DFT results

r2SCAN+U run on monoclinic BaF7KNi [P2_1/m] finished: average volume per atom = 15.2 A^3/atom
GGA-PBEsol run on tetragonal Ga2InN3 [I-4m2] finished: average volume per atom = 12.7 A^3/atom
r²SCAN run on hexagonal AsC2Ti3 [P6_3/mmc] finished: average volume per atom = 12.2 A^3/atom
SevenNet-l3i5 (machine-learned potential) run on hexagonal Na2O4PbSn [P-6m2] finished: average volume per atom = 16.4 A^3/atom
r²SCAN run on tetragonal BeH2Ni2 [I4/mmm] finished: average volume per atom = 6.5 A^3/atom
PET-OMAD-S (machine-learned potential) run on tetragonal Pd2Si2Y [I4/mmm] finished: average volume per atom = 16.6 A^3/atom
GGA-PBE run on tetragonal O9Ta7Ti2 [P4/mmm] finished: average volume per atom = 12.4 A^3/atom
r2SCAN+rVV10 run on orthorhombic Au12Br4S3 [Fmm2] finished: average volume per atom = 24.4 A^3/atom
r²SCAN run on triclinic Cs2O12Pt3Te2 [P-1] finished: average volume per atom = 18.8 A^3/atom
r2SCAN+U run on Cs3Na2Ni2F12 [Cm] finished: average volume per atom = 17.2 A^3/atom
r²SCAN run on Fe6ZnInH2 [Fm-3m] finished: average volume per atom = 10.7 A^3/atom
PET-OMAD-S (machine-learned potential) run on cubic Pb3SrTe4 [Pm-3m] finished: average volume per atom = 34.2 A^3/atom
HSEsol run on orthorhombic AuCsS [Pnma] finished: average volume per atom = 38.2 A^3/atom
RPBE run on trigonal ordered Mg0.5Cd0.5S [P3m1], +3% uniaxial strain parallel to [0001] finished: average volume per atom = 26.0 A^3/atom
r2SCAN+rVV10 run on cubic Li3S4V [P-43m] finished: average volume per atom = 25.3 A^3/atom
GGA-PBE run on chalcopyrite silver indium diselenide finished: average volume per atom = 28.9 A^3/atom; vs measured: volume 27.27 Å³/atom (diffraction)
optB86b-vdW run on monoclinic HfPdPtS6 [Cm] finished: average volume per atom = 20.0 A^3/atom
MACE-MPA-0 (machine-learned potential) run on triclinic Al5AsP2Sb2 [P1] finished: average volume per atom = 24.4 A^3/atom
r2SCAN+D3(BJ) run on rock-salt SrO [Fm-3m] finished: average volume per atom = 17.1 A^3/atom; vs measured: volume 17.01 Å³/atom (diffraction)
GGA-PBEsol run on CuIr3 [Pm-3m] finished: average volume per atom = 13.6 A^3/atom
optB86b-vdW run on tetragonal MgPt2Sb2Zr [P-4m2] finished: average volume per atom = 21.5 A^3/atom
r²SCAN run on NiPd [P4/nmm] finished: average volume per atom = 12.9 A^3/atom
r2SCAN+rVV10 run on cubic potassium magnesium chloride finished: average volume per atom = 24.1 A^3/atom
optB86b-vdW run on monoclinic Cl3IThZr3 [Pm] finished: average volume per atom = 26.8 A^3/atom